DFT results

We ran r²SCAN+rVV10 on PtHgCs2Cl6 [I4/mmm, #139] and found that its mean atomic volume is 29.4 Å³/atom. When SbTe3 [P4/mmm, #123] is calculated with r2SCAN meta-GGA, the mean atomic volume is 31.8 Å³/atom. We ran r²SCAN+rVV10 on Sn6AsSe3S2 [C2/m, #12] and found that its mean atomic volume is 25.2 Å³/atom. We ran DFT (PBEsol) on In3Ru [P4_2/mnm, #136] ((110) biaxial strain, ε = +2%) and found that its mean atomic volume is 22.6 Å³/atom. We ran r2SCAN meta-GGA on ZrS2 [Fd-3m] and found that its mean atomic volume is 23.9 Å³/atom. When Ta3CN2 [Ima2, #46] is calculated with SevenNet-0 (machine-learned potential), the mean atomic volume is 11.8 Å³/atom. When Fe2Mo3C [P4_132, #213] is calculated with r2SCAN meta-GGA, the mean atomic volume is 12.8 Å³/atom. When MgKHBr2 [P4/mmm, #123] is calculated with r2SCAN meta-GGA, the mean atomic volume is 23.3 Å³/atom. We ran SevenNet-l3i5 (machine-learned potential) on AlSnAu2Y [P4/nmm, #129] and found that its mean atomic volume is 21.7 Å³/atom. We ran r²SCAN+rVV10 on V3NbO10 [P-4m2, #115] and found that its mean atomic volume is 12.8 Å³/atom. We ran MACE-MPA-0 (machine-learned potential) on Nb4InSiC2 [P-6m2] and found that its mean atomic volume is 15.1 Å³/atom. When MnFeCu2Te4 [P-42m] is calculated with PET-OMat-S (machine-learned potential) (remark: doubtful: it relaxed to a cell whose proportions differ from the given one's by over 8%), the mean atomic volume is 25.0 Å³/atom. When SnFe6Ge [P4/mmm, #123] is calculated with r2SCAN meta-GGA, the mean atomic volume is 13.1 Å³/atom. We ran r²SCAN+rVV10 on Ni3AgAs3 [Pmmn] and found that its mean atomic volume is 14.6 Å³/atom. We ran r2SCAN meta-GGA on UO3 [Pnma, #62] and found that its mean atomic volume is 18.1 Å³/atom. In experiments on UO3 (Pm-3m), the volume is 17.82 Å³/atom (diffraction). We ran r2SCAN meta-GGA on Al2Te3 [Imm2, #44] and found that its mean atomic volume is 32.7 Å³/atom. We ran r2SCAN meta-GGA on β-ZrSi [Cmcm] and found that its mean atomic volume is 17.6 Å³/atom. In experiments on it, the volume is 17.49 Å³/atom (diffraction). When ZrMgO3 [R-3, #148] is calculated with r2SCAN meta-GGA, the mean atomic volume is 11.6 Å³/atom. When V4CuLiO12 [C2, #5] is calculated with r2SCAN meta-GGA, the mean atomic volume is 12.9 Å³/atom. When Ta2VO6 [P42/mnm] is calculated with HSE06 hybrid DFT, the mean atomic volume is 11.6 Å³/atom. In the lab, Ta2VO6 (P42/mnm) shows a volume of 11.05 Å³/atom (diffraction). When Ag2IrMg4 [R-3m, #166] is calculated with r2SCAN meta-GGA, the mean atomic volume is 18.7 Å³/atom. When Au3Zr5B [P6_3/mcm, #193] is calculated with r2SCAN meta-GGA, the mean atomic volume is 18.9 Å³/atom. When Mo3B2 [P4/mbm, #127] is calculated with r2SCAN meta-GGA, the mean atomic volume is 11.4 Å³/atom. We ran r2SCAN meta-GGA on NiCo5Sc2B [I4mm, #107] and found that its mean atomic volume is 11.7 Å³/atom. We ran r2SCAN meta-GGA on Pt2Pd3Ba [P6/mmm, #191] and found that its mean atomic volume is 19.5 Å³/atom. When CsCuS6 [P-1] is calculated with PBE+D3, the mean atomic volume is 24.9 Å³/atom. Experimentally, it has a volume of 25.24 Å³/atom (diffraction). When K2CuNbS4 [Fddd] is calculated with PBE+D3, the mean atomic volume is 25.2 Å³/atom. When K2CuNbS4 (Fddd) is measured, the volume is 26.50 Å³/atom (diffraction). We ran DFT (PBEsol) on Zn2CdBa [R3m, #160] and found that its mean atomic volume is 25.8 Å³/atom. When Zr3GeO8 [I-42m] (at 1.5 GPa) is calculated with rigid-ion Morse (force field), the mean atomic volume is 11.0 Å³/atom. Experiment gives Zr3GeO8 (I-42m) at ambient pressure a volume of 10.91 Å³/atom (diffraction). We ran DFT (PBEsol) on MnNa3H6 [R-3, #148] ((11-20) biaxial strain, ε = -3.6%) and found that its mean atomic volume is 10.1 Å³/atom. When AlPSiSe [P3m1] is calculated with SCAN+rVV10, the mean atomic volume is 22.6 Å³/atom. When Ru3Nb [Pmm2, #25] is calculated with DFT (PBEsol), the mean atomic volume is 14.3 Å³/atom.